DFT results

the study of a defect (r2SCAN+rVV10, against HSE06's band edges, with one trapped carrier's self-interaction removed) predicts that Li on Mg's site in Mg2CdTe3 (Cc) has a defect's formation energy in mid-gap, under the growth that favours it of 0.19 eV. PBEsol+D3 predicts that silver copper sulfide (Cmcm) (ε_biax = -1% in the (001) plane) (remark: doubtful: it relaxed to a cell whose proportions differ from the given one's by over 8%) has a volume of 16.5 Å³ per atom. When unstrained AgCuS (Cmcm) is measured, the volume is 18.00 Å³/atom (diffraction). r2SCAN+U and HSE06 gives Ca1 F8 Li1 U1 (I-4) an elastic constant (C16) of -10.4 GPa. RPA+ on r2SCAN's orbitals predicts that the F Frenkel defect in fluorite-type calcium fluoride has a formation energy (far apart and fully charged) of 2.66 eV. HSE06 + spin-orbit coupling predicts that Al2 As4 Sr3 (C2/c) has a undoped carriers of each sign (900 K) of 1.4e+15 per cm³. r²SCAN predicts that Co1 S1 Se1 (Pmn2_1) has an energy of formation of -0.38 eV per atom. HSEsol gives GaAlB3N5 (R3m) a theoretical smallest direct gap of 4.868 eV, a hole mass (harmonic mean over directions) of 0.916 m_e, a shear modulus (Hill average) of 179.7 GPa, a Young's modulus (Hill average) of 447.5 GPa, an elastic constant C11 of 533.7 GPa and an elastic constant C12 of 176.6 GPa. r²SCAN predicts that kiddcreekite Cu6SnWS8 (600 K) has a frequency below which heat is carried in 100 nm grains (50%) of 38 cm-1 and a frequency below which heat is carried in 100 nm grains (90%) of 75 cm-1. r2SCAN+U+rVV10 predicts that I6 Na1 Ti1 Tl2 (P1) has an energy of formation of -0.92 eV per atom. vdW-DF-C09 gives Ir5 Ru9 (P3m1) (remark: doubtful: it includes the strain energy of another functional's geometry) an energy of formation of -0.01 eV per atom. r²SCAN predicts that Li1 N2 V1 (I-42d) has an energy above hull of 20 meV/atom, a cohesive energy of 4.95 eV/atom and a density of 3.17 g/cm³. r²SCAN gives ZrPd5 (C2/m) a states at the Fermi level of 0.38 per eV per atom. r2SCAN+rVV10 gives Se (Cc) an electron mass (at 11° from the normal to the bc plane) of 0.65 m_e, an electron mass (at 11° from c) of 1.0 m_e and an electron mass (along b) of 5.7 m_e. r²SCAN predicts that C1 O7 Sc2 Si1 (P-1) has an electrons per atom (filled shells, O 2p) of 4.9 and a band centre from the valence band top (filled shells, O 2p) of -3.04 eV. HSE06 + spin-orbit coupling gives p-type conduction in Ba1 Ca1 Mg1 Sb2 (Cmc2_1) a Seebeck coefficient at 600 K (doping 1e+18 per cm³) of 449 μV/K, a Seebeck coefficient at 600 K (doping 1e+19 per cm³) of 260 μV/K and a Seebeck coefficient at 600 K (doping 1e+20 per cm³) of 109 μV/K. r²SCAN predicts that H6 Ru1 Th1 (R-3m) has a nearest neighbours (Ru–H) of 1.67 Å and a nearest neighbours (Th–H) of 2.48 Å. r²SCAN predicts that a neutral Pd vacancy in Y5Pd2Ag (Fmmm) (32-atom cell) has a density of states within about 0.4 eV of the Fermi level of 1.060 states/eV per atom. r²SCAN gives Sc incorporated on the Ce sublattice in ceria (CeO2) (remark: the host may rearrange around Sc_Ce(+1); the host may rearrange around Sc_Ce(+2)) a transition level above valence band (+2/+1) of -0.06 eV. HSE06 predicts that Ba1 Cl3 Li1 (Pm-3m) has a theoretical band gap of 5.56 eV. HSE06 + spin-orbit coupling predicts that electrons in YZnGe (P63/mmc) has a Seebeck coefficient at 600 K (doping 1e+18 per cm³) of -13 μV/K, a Seebeck coefficient at 600 K (doping 1e+19 per cm³) of -13 μV/K and a Seebeck coefficient at 600 K (doping 1e+20 per cm³) of -13 μV/K. r2SCAN+rVV10 predicts that alpha-GaO(OH) (Pnma) has a volume of 8.1 Å³ per atom. Experiment gives GaO(OH) (Pnma) a volume of 8.21 Å³/atom (303 K, diffraction). r²SCAN gives Ga3 Ho1 (P6_3/mmc) an interband ε2 (0.5 eV) of 143, an interband ε2 (0.75 eV) of 91, an interband ε2 (1 eV) of 61, an interband ε2 (1.25 eV) of 44, an interband ε2 (1.5 eV) of 43 and an interband ε2 (2 eV) of 32. r2SCAN+rVV10 gives Ba4 Pd1 (I4/mmm) a nearest neighbours (Ba–Pd) of 3.11 Å. r²SCAN gives Al2 Hf1 O5 (Cmcm) an energy of formation of -3.42 eV per atom.